DFT results

With r²SCAN, we obtain for AgCuSc2O4 [P-6m2] an E(VB) − E(VB−1) of 0.55 eV.
Calculations on La8PdAs3Te4 [R-3m] with r2SCAN+rVV10 yield a bulk modulus under hydrostatic loading of 62.9 GPa.
With r²SCAN, we obtain for Ti2CuBi3 [P-4m2] (remark: metallic, and in good metals electrons carry most of the heat) a Pugh ratio (K/G) of 1.93, a longitudinal sound velocity of 3.79 km/s, a transverse speed of sound of 2.10 km/s, an average sound velocity of 2.34 km/s, a ΘD of 249 K and a κph,min of 0.57 W/(m K).
With r²SCAN, we obtain for Ti2FeRhSb2 [R3m] a D(EF) of 0.34 per eV per atom.
With HSE06, we obtain for Ca4Cu3Zn2P5 [P63/mmc] a calculated lowest direct bandgap of 1.04 eV and a calculated fundamental gap including spin–orbit effects of 0.58 eV.
With r²SCAN, we obtain for Cs3ReO5 [Cmcm] an electron effective mass along [001] of 2.2 m0, an electron effective mass along a of 2.3 m0 and a conduction-band effective mass along b of 2.5 m0.
Calculations on NaLi2AcP2 [P-3m1] (+0.8% strain applied along the [0001] axis) with PBEsol yield a strong-absorption edge at α = 10 × 10⁴ cm⁻¹ of 1.414 eV, a R(589 nm) of 37.72 %, a refractive index at 589 nm of 3.660, an extinction coefficient at 589 nm of 1.338, a refractive index at 193 nm of 1.077 and an extinction coefficient at 193 nm of 2.286.
With r²SCAN, we obtain for the neutral N vacancy in ScHf6N8 [Fm-3m] a ΔM_tot per vacancy of 0.00 μ_B.
With r2SCAN with HSE06 band edges, we obtain for crystalline Cr/a-HfO2 (remark: a learned potential made the glass; doubtful) a ΦBp of 3.951 eV.
Calculations on a neutral Pt vacancy in fluorite-type PtAl2 [Fm-3m] (Pt-rich) with r²SCAN yield an energy of formation of 3.97 eV.
Calculations on the (110) surface of TiMnRhGe [F-43m] (10.5 Å thick film) with PBEsol yield a ⟨dNN⟩ of 2.511 angstrom, a film thickness measured between the outermost atomic centers of 8.638 angstrom and a shortest interatomic distance of 2.469 angstrom.
Calculations on Y3CuSnS7 [P6_3] with r²SCAN yield an elastic stiffness C11 of 114 GPa, an elastic stiffness C12 of 41.0 GPa, an elastic stiffness C13 of 47.8 GPa, an elastic stiffness C33 of 79.7 GPa and an elastic stiffness C44 of 31.5 GPa.
Calculations on Ti2MnFe [Fm-3m] with r²SCAN yield a titanium 3d density of states at the Fermi energy per eV per titanium atom of 0.81, a manganese 3d density of states at the Fermi energy per eV per manganese atom of 1.24 and an iron 3d density of states at the Fermi energy per eV per iron atom of 0.55.
Calculations on RhCu5 [R32] with r²SCAN yield a modulus of rigidity (G) of 55.2 GPa, a Young's modulus of elasticity of 150 GPa, a Poisson's ratio of 0.36, a crystallographic density Dx of 9.73 g/cm3, a bulk modulus under hydrostatic loading of 178 GPa and an A^U of 0.43.
Calculations on Pb4La2O7 [P-1] with r2SCAN+rVV10 yield a calculated lowest direct bandgap of 2.65 eV and a calculated fundamental gap including spin–orbit effects of 2.53 eV.
With r²SCAN, we obtain for RhIr5Ga6 [Cmmm] a R(450 nm) of 47 %, a R(550 nm) of 46 %, a R(633 nm) of 48 % and a R(650 nm) of 48 %.
With r²SCAN, we obtain for Sc4Rh2PdZn [R-3m] an incompressibility of 123 GPa.
Calculations on MgCo3Mn6O16 [P3m1] with PBEsol (remark: not the ground state) yield a ⟨dNN⟩ of 1.884 angstrom and an average distance from Mg to its 4 nearest neighbors of 2.048 angstrom.
Calculations on CsRbAu2Se2 [Amm2] with r2SCAN+rVV10 yield a hole effective mass along a of 0.57 m0, a b-axis hole effective mass of 0.91 m0 and an effective hole mass along the crystallographic c axis of 3.0 m0.
With r²SCAN, we obtain for BaGe2P2 [P4_2mc] a max. phonon frequency of 374 cm⁻¹, a highest long-wavelength LO phonon frequency ωLO of 369 cm⁻¹, a phonon band center of 189 cm⁻¹, a TD derived from the average phonon frequency of 363 K, a widest phononic band gap of 48 cm⁻¹ and a zero-point energy of 35.2 meV/atom.
With r²SCAN, we obtain for the (001) surface of ScPdZn [Cmcm] (ending in ScPd over Zn and, on the other side, ending in Zn over ScPd) a mean surface excess energy per unit area of 1.48 J/m² and a mean surface stress (fxx + fyy)/2 (tension positive) of 1.2 N/m.
With r²SCAN, we obtain for AgInSn [P1] a width of the hyperbolic frequency range of 0.00 eV and an average imaginary part of the interband relative permittivity (800–2500 nm) of 69.
Calculations on As on S's site in LaS2 [Pnma] (site 4c at 0.39 0.25 0.14) with HSE06 yield a (+1/-1) transition level above the valence band of 0.45 eV and a (+1/-1) transition level below the conduction band of 0.85 eV.
Calculations on UCu2Si2 [I4/mmm] with LDA (VWN) yield a mean density of states in a window of roughly ±0.2 eV centred on EF of 1.468 states/eV per atom, a spin polarisation near the Fermi level of 70.80 % and a maximum local spin moment of 1.825 μ_B. As measured, UCu2Si2 (I4/mmm) has an ordered moment of 2 μB (for U, neutron powder diffraction).